Co4 Fe5 Ge1 (#12) by r2SCAN+DMFT at 600 K with a fixed double counting, paramagnetic, from the conductivity under 0.5 eV → DMFT plasma frequency from the optical conductivity below 0.5 eV 4.27 eV
Ag2 Ga3 Mg1 (#26) by r2SCAN → bandwidth of hyperbolic dispersion 0.00 eV, avg. Im ε_inter for λ from 800 to 2500 nm 73
Ga1 N5 Sr6 (#193) by r2SCAN → V/N 21 Å³/atom [lab value: volume 20.85 Å³/atom (173 K, diffraction)]
MgAg6Sn2 (P42/mnm) by r2SCAN → PDOS(E_F) of silver 4d orbitals per eV per atom of Ag 0.047, PDOS(E_F) of tin 5s orbitals per eV per atom of Sn 0.076, PDOS(E_F) of tin 5p orbitals per eV per atom of Sn 0.53
Ca1 Mg1 Sn2 Te4 (#99), temperature: 300, bands: hse06, carriers: holes, doping: 19 by r2SCAN's bands fitted to HSE06's (with spin-orbit coupling) → bandgap of the input band structure (HSE06 with SOC) 0.27 eV
1T-TaSe2, uniaxial strain ε = +0.8% along [11-20] by BEEF-vdW → wavenumber of the lowest-lying optical phonon at the Brillouin zone centre (negative if imaginary) 136.6 1/cm
Ta3 Ti1 V8 (#156) by r2SCAN+SOC → DOS near E_F (about ±0.4 eV) 1.196 states/eV per atom
Cs2Al(NO3)5 (P3121) by r2SCAN → average atomic basin volume of cesium from Bader analysis 36.0 Å³, average atomic basin volume of aluminum from Bader analysis 3.3 Å³, average atomic basin volume of nitrogen from Bader analysis 6.0 Å³, average atomic basin volume of oxygen from Bader analysis 15.8 Å³
Ge1 Sc6 Te5 (#12) by r2SCAN → colour parameter L* 62, a* (CIELAB colour) -3, yellowness (b*) 0.00, CIELAB chroma C* 3
Mn2Au(110) (I4/mmm)/Fe3Al2Si3(001) (P-1) by r2SCAN+rVV10 → shortest interatomic distance across the interface 2.47 angstrom, interface dipole potential 0.29 eV
AgZnGaS3 (I-42d), (103) surface by r2SCAN → surface energy γ 0.6 J m⁻²
Sc6FeP2 (Pmc21) by r2SCAN → net magnetic moment μ 0.3 μB/atom
Al1 As1 B2 P2 (#44), +0.5% (100) biaxial strain by PBEsol → wavenumber of the lowest-lying optical phonon at the Brillouin zone centre (negative if imaginary) 109.0 1/cm
Ba1 Cu1 Er1 S3 (#63), T = 600 K by r2SCAN → median heat-carrier speed in the most thermally conductive direction 1.5 km s⁻¹, median lifetime of the phonons responsible for heat conduction along the easiest heat-flow direction 4.8 ps
B2 S2 Se1 (#109), (100) surface, B (out of BS) termination above S (out of BS) and B2Se2S2 by r2SCAN → calculated forbidden gap width at the crystal surface 0.99 eV
Bi2 Ca1 Na4 (#166) by PET-MAD-S 1.6 (machine-learned potential) → V/N 30 Å³/atom
C9H5O5Re (#2) by r2SCAN with spin–orbit coupling → SOC-induced valence-band spin splitting 0.00 meV, α (VB spin splitting) 0.00 eV Å, conduction band spin-splitting energy 0.00 meV, k-linear conduction-band spin-splitting coefficient 0.00 eV Å
Ga2 H8 Li1 Rb1 (#148) by r2SCAN → nearest-neighbour bond length d(Ga–H) 1.58 angstrom, nearest-neighbour bond length d(Li–H) 2.03 angstrom, nearest-neighbour bond length d(Rb–H) 2.93 angstrom
Ba1 Si1 (#62) by r2SCAN → imaginary part of the interband dielectric function at 0.5 eV 8.6, imaginary part of the interband dielectric function at 0.75 eV 13, imaginary part of the interband dielectric function at 1 eV 15, imaginary part of the interband dielectric function at 1.25 eV 11, imaginary part of the interband dielectric function at 1.5 eV 12, imaginary part of the interband dielectric function at 2 eV 9.4
Cu1 F6 Rb1 Ru1 (#15) by r2SCAN shifted to the HSE06 gap → index of refraction at 589 nm almost perpendicular to the ab-plane 1.74, refractive index for 589 nm light polarised at an angle of 5° to the a-axis 2.20, real part of the refractive index for E ∥ b at 589 nm 2.24
Ce1 Pu2 Rb3 Te6 (#12) by HSE06 → calculated direct band gap 2.21 eV
zinc-blende AlAs (F-43m), Al vacancy by r2SCAN with HSE06 band edges → (−2/−3) thermodynamic transition level above the valence band edge 1.64 eV, (−2/−3) thermodynamic transition level below the conduction band edge 0.46 eV
Fm-3m PrN(100) on Fm-3m CaTe(100) by r2SCAN+rVV10 → work of separation 0.53 J m⁻², shortest interatomic distance across the interface 2.32 angstrom, interface dipole potential -0.69 eV
beta-Si3N4 (P63/m), Hf on Si's site next to interstitial O by HSE06 → metastable (0/−1) thermodynamic transition level above the valence band edge 2.63 eV, metastable (0/−1) thermodynamic transition level below the conduction band edge 3.14 eV, metastable (−1/−2) thermodynamic transition level above the valence band edge 2.04 eV, metastable (−1/−2) thermodynamic transition level below the conduction band edge 3.73 eV
Cl1 K1 Mo1 O5 P1 (#129), (100) surface, 9.7 Å thick film by HSE06 → calculated electronic band gap 2.6 eV
1T-SiTe2 (#164) by r2SCAN (remark: doubtful) → DOS near E_F (about ±0.4 eV) 0.372 states/eV per atom
LiAl4O5(OH)3 (Pm) by HSE06 → calculated electronic band gap 7.4 eV
C10H24N2O4 (#12) by r2SCAN+rVV10 → energy offset between the first and second valence bands 0.04 eV
Ca1 Cu1 Sc1 Te3 (#63) by r2SCAN+rVV10 → B 48.2 GPa
As1 O6 Pb1 V1 (#149) by r2SCAN → enthalpy of formation -1.8 eV/atom
Au4 In3 Zn1 (#123), in the Mg3Au4Zn lattice by PBEsol → DOS near E_F (about ±0.2 eV) 0.314 states/eV per atom
B2 Cr1 O6 Zn1 (#148) by r2SCAN+U → N_V (300 K) 4.1e+20 cm^-3, energy separation to the next valence band of the same spin 0.08 eV, splitting between the highest spin-up and highest spin-down valence states 0.38 eV